First-principles data

compound, space group, system, experiment, method, remark, result
YMn3B2, P6/mmm, -, -, r²SCAN, -, reflectance (450 nm) 48 %; reflectance (550 nm) 48 %; reflectance (633 nm) 51 %; reflectance (650 nm) 52 %
Sn5Rh3La2, Ibam, -, -, r²SCAN, -, elastic constant (C11) 154 GPa; elastic constant (C12) 91.2 GPa; elastic constant (C13) 76.1 GPa; elastic constant (C22) 158 GPa; elastic constant (C23) 80.6 GPa; elastic constant (C33) 127 GPa
HfBi2BaO6, R3, -, -, LDA, -, mean electron mass 1.01 electron masses
rock-salt SrSe, Fm-3m, -, "smallest direct gap 4.47 eV (NaCl structure, 2 K, at X), band gap 3.81 eV (NaCl type, single crystal, 2 K, indirect, X conduction band to Γ valence band)", HSE06, -, theoretical least direct gap 3.71 eV; theoretical band gap with spin-orbit coupling 2.92 eV
WSr2O5, C2/m, -, "WSr2O5 (Pna21): band gap 4.0 eV (powder, UV-vis diffuse reflectance)", G0W0 with spin-orbit coupling, -, theoretical band gap 4.7 eV
SnU, R-3m, uniaxial [0001] strain of +2.4%, -, SOGGA, -, lowest optical phonon at the zone centre (negative if imaginary) 59.23 cm⁻¹
Fe5NaO8, P-3c1, -, -, r2SCAN+U, -, net moment 0.0 μB per atom
Cu2NaK3F9, P-3m1, -, -, r²SCAN, -, mean Bader charge (K) 0.90 e; mean Bader charge (Na) 0.90 e; mean Bader charge (Cu) 1.59 e; mean Bader charge (F) -0.75 e
TaInSr2O6, C2/m, Co at the Ta position, -, HSE06, -, transition level above valence band (+3/0) 0.80 eV; transition level below conduction band (+3/0) 4.92 eV; transition level above valence band (0/-1) 1.11 eV; transition level below conduction band (0/-1) 4.61 eV; transition level above valence band (-1/-2) 2.04 eV; transition level below conduction band (-1/-2) 3.68 eV
barium manganese tantalate, P-3m1, at 600 kelvin, -, r2SCAN+U, -, frequency below which heat is carried (50%) 70 cm-1; frequency below which heat is carried (90%) 321 cm-1
HgK6Se4, P6_3mc, -, -, r2SCAN+rVV10 and r2SCAN, signs depend on the cell's orientation, piezoelectric strain coefficient (d15) 4.9 pC/N; piezoelectric strain coefficient (d31) 12.8 pC/N; piezoelectric strain coefficient (d33) -37.4 pC/N
Ba2HfS4, I4/mmm, (001) surface, -, r²SCAN, -, surface energy 0.4 J/m²
AuIn2(111)/ML WSi2N4 contact, -, -, -, r2SCAN+rVV10, -, unrelaxed work of separation 0.293 J/m²; spacing 3.325 Å; work function of the contact 4.122 eV; change of vacuum level on adding the sheet -0.405 eV
WLu2O6, P2/c, "Lu_W + W_Lu antisite pair, charge: 0", -, r²SCAN, -, energy to exchange two nearby atoms 2.58 eV
sodium tetrachloroferrate, P2_12_12_1, -, -, r2SCAN+U+rVV10, -, mean spins with what they induce (Fe) 5 μB
CuAgK2Cl4, Imma, -, -, r²SCAN, -, r2SCAN gap without the coupling 2.53 eV
sodium tetrahydroxyborate, P2_12_12_1, -, -, r²SCAN, -, electron mass (along b) 0.53 m_e; electron mass (along a) 0.53 m_e; electron mass (along c) 0.57 m_e
sinoite (disilicon dinitride oxide), -, complex of a vacancy on the Si sublattice and F at the O position, -, PBE0, the host may rearrange around F_O–v_Si(0), transition level above valence band (0/-1) 2.94 eV
In3Al2N3Sb2, Imm2, -, -, PET-OMat-S (machine-learned potential), -, lowest optical phonon at the zone centre (negative if imaginary) 10.11 cm⁻¹
V5Sb, Cmmm, -, -, r²SCAN, -, "electrons per atom (filled shells, V 3d) 4.0; band centre from the Fermi level (filled shells, V 3d) -1.52 eV; electrons per atom (filled shells, Sb 5s) 1.5; band centre from the Fermi level (filled shells, Sb 5s) -11.05 eV; electrons per atom (filled shells, Sb 5p) 3.7; band centre from the Fermi level (filled shells, Sb 5p) -4.64 eV"
GaNbTaB, Cm, -, -, HISS, -, theoretical band gap 0.0 eV
tetragonal zirconium trialuminide, -, -, -, r²SCAN, -, plasma energy 4.5 eV; root mean square Fermi speed 0.74 ×10⁶ m/s; coupling weighted logarithmic mean phonon energy 27 meV; coupling weighted root mean square phonon energy 30 meV; lambda times mean square phonon energy 160 meV²; phonon energy below which half of lambda lies 28 meV
Al12Mn5Eu2, R-3m, -, -, r²SCAN, -, volume 17 Å³ per atom
ReUO6, P2_1/c, -, -, r2SCAN+rVV10, -, net moment 0.0 μB per atom
VK3Cl6, P2_1/c, -, -, HSE06, -, theoretical band gap 3.1 eV
TaTe4(100) deposited on rhombohedral MoS2(0001), -, -, -, r2SCAN+rVV10, -, shortest distance across 3.40 Å; interface dipole -0.16 eV
Cu5TlO3(0001) surface, P-3m1, -, -, r2SCAN+U+rVV10, -, surface energy 0.2 J/m²
bismuth cobaltite, Cc, -, -, r2SCAN+U, -, magnetisation 0.00 T; lead of parallel spins over the best other order -86 meV per magnetic atom
SrLaGaO4, I4mm, "N on O's site, site 4b at 0 0.5 0.15", -, DD-RSH-CAM, further charges may be stable, transition level above valence band (+3/+2) 2.13 eV; transition level below conduction band (+3/+2) 3.80 eV; transition level above valence band (+2/+1) 2.39 eV; transition level below conduction band (+2/+1) 3.54 eV; transition level above valence band (+1/0) 2.50 eV; transition level below conduction band (+1/0) 3.42 eV
Zn15Cu2Ca2, R-3m, -, -, r²SCAN, -, mean Bader basin volume (Ca) 13.8 Å³; mean Bader basin volume (Cu) 15.0 Å³; mean Bader basin volume (Zn) 15.8 Å³
MoO(P2O7), P21/c, -, -, r2SCAN shifted to the HSE06 gap, -, refractive index at 589 nm (at 35° from c) 1.82; refractive index at 589 nm (along b) 1.93; refractive index at 589 nm (at 15° from a) 1.99
PtZr4Si4, C2/m, -, -, HSE12s, -, theoretical band gap 0.0 eV